First-principles data

compound, space group, case, experiment, functional, remark, result
Pd3Se4 (palladium selenide), "C2/m, monoclinic", -, -, PBEsol, -, electronic density of states near the Fermi level (within about 0.2 eV) 0.443 states/eV per atom
CdTlSbTe, R3m, -, -, r²SCAN, -, electronic density of states near the Fermi level (within about 0.2 eV) 0.031 states/eV per atom
AgAuSe2 (silver gold selenide), "C2/m, monoclinic", on the lattice of AgAuS2, -, HSE06, -, electronic density of states near the Fermi level (within about 0.2 eV) 0.071 states/eV per atom
Ge3SSeTe4, P3m1, -, -, HISS, -, electronic density of states near the Fermi level (within about 0.2 eV) 0.524 states/eV per atom
TaSn2 intermetallic, "P6422, hexagonal", "(0001) face, 7.4 Å film", -, PBEsol, -, electronic density of states near the Fermi level (within about 0.2 eV) 1.140 states/eV per atom
Ta8Pd intermetallic, "I4/mmm, tetragonal", "(100) face, 4.8 Å film", -, HISS, doubtful, electronic density of states near the Fermi level (within about 0.2 eV) 0.504 states/eV per atom
Sc6TeSe, "Amm2, orthorhombic", -, -, rMS-RPBEl, -, electronic density of states near the Fermi level (within about 0.2 eV) 1.080 states/eV per atom
Li3In2 intermetallic, "R-3m, rhombohedral", -1% biaxial strain in the (0001) plane, -, PBEsol, -, electronic density of states near the Fermi level (within about 0.2 eV) 0.202 states/eV per atom; strain energy 1.502 meV/atom; mean biaxial stress (tension positive) -1.089 GPa
WMn2Ga intermetallic, "P4/mmm, tetragonal", "(110) face, 4.2 Å film", -, r²SCAN, -, electronic density of states near the Fermi level (within about 0.2 eV) 0.645 states/eV per atom; spin polarisation of the electronic states near the Fermi level -19.20 %; largest single-site spin moment (m_max) 3.478 μB
WPt8 intermetallic, "I4/mmm, tetragonal", "(001) face, 7.8 Å film", -, optPBE-vdW, -, electronic density of states near the Fermi level (within about 0.2 eV) 1.162 states/eV per atom
SrMgZnGa2 intermetallic, "I-4m2, tetragonal", +0.75% biaxial strain in the (110) plane, -, HSE06, -, electronic density of states near the Fermi level (within about 0.2 eV) 0.397 states/eV per atom; strain energy 0.851 meV/atom; mean biaxial stress (tension positive) 0.695 GPa
Ba3Mg3In2Ga intermetallic, "P-62m, hexagonal", -, -, r²SCAN, doubtful, electronic density of states near the Fermi level (within about 0.2 eV) 0.904 states/eV per atom
SrAg2Al intermetallic, "R3m, rhombohedral", on the lattice of SrAg2Zn, -, PBEsol, -, electronic density of states near the Fermi level (within about 0.2 eV) 0.544 states/eV per atom; average vF 6.332 10⁵ m/s; polarization-averaged intraband plasma energy 5.670 eV; free-carrier plasma energy in the ab plane 6.631 eV; ωp ∥ c 2.914 eV; (ρλ)_avg over directions 12.02 10⁻¹⁶ Ω m²
ZrNb3C2P2, "P3m1, trigonal", on the lattice of TiNb3C2P2, -, r2SCAN+SOC, -, electronic density of states near the Fermi level (within about 0.2 eV) 0.231 states/eV per atom
ZrRh6Al intermetallic, "P4/mmm, tetragonal", -2% biaxial strain in the (001) plane, -, r²SCAN, -, electronic density of states near the Fermi level (within about 0.2 eV) 0.762 states/eV per atom; mean biaxial stress (tension positive) -6.129 GPa
TaNiSi2 (tantalum nickel silicide), "Cmcm, orthorhombic", on the lattice of ZrNiSi2, -, r2SCAN+rVV10, -, electronic density of states near the Fermi level (within about 0.2 eV) 0.430 states/eV per atom
FeNi7 intermetallic, "P-6m2, hexagonal", -, -, LDA, -, electronic density of states near the Fermi level (within about 0.2 eV) 1.377 states/eV per atom; spin polarisation of the electronic states near the Fermi level -74.96 %; G_VRH 98.18 GPa; VRH Young's modulus 260.5 GPa; elastic modulus C11 402.0 GPa; elastic modulus C12 189.0 GPa
IrCuSn4 intermetallic, "P4/mmm, tetragonal", -, -, HSE06, -, electronic density of states near the Fermi level (within about 0.2 eV) 0.303 states/eV per atom
fluorite-type PtSn2, Fm-3m, -, -, r2SCAN+SOC, -, electronic density of states near the Fermi level (within about 0.2 eV) 0.314 states/eV per atom; average vF 8.592 10⁵ m/s
C54 titanium disilicide, "Fddd, orthorhombic", +2.4% uniaxial strain along [001], unstrained TiSi2 (Fddd): plasma energy 4.2 eV (Drude fit to optical constants), PBEsol, -, electronic density of states near the Fermi level (within about 0.2 eV) 0.386 states/eV per atom; polarization-averaged intraband plasma energy 5.084 eV; (ρλ)_avg over directions 11.97 10⁻¹⁶ Ω m²; uniaxial stress σ (positive in tension) 8.888 GPa
LaNi4In6, I-42m, "(100) surface, 10.0 Å film", -, PBEsol, -, electronic density of states near the Fermi level (within about 0.2 eV) 0.759 states/eV per atom
YNb2Ni2 intermetallic, "I4/mmm, tetragonal", -, -, optB86b-vdW, -, electronic density of states near the Fermi level (within about 0.2 eV) 1.425 states/eV per atom
NiGe2 (nickel digermanide), "Fm-3m, cubic", on the lattice of NiSi2, -, LDA, -, electronic density of states near the Fermi level (within about 0.2 eV) 0.309 states/eV per atom; average vF 8.225 10⁵ m/s; largest single-site spin moment (m_max) 0.000 μB
Hf4CdC2As, "P-6m2, hexagonal", -, -, r2SCAN+rVV10, -, electronic density of states near the Fermi level (within about 0.2 eV) 0.441 states/eV per atom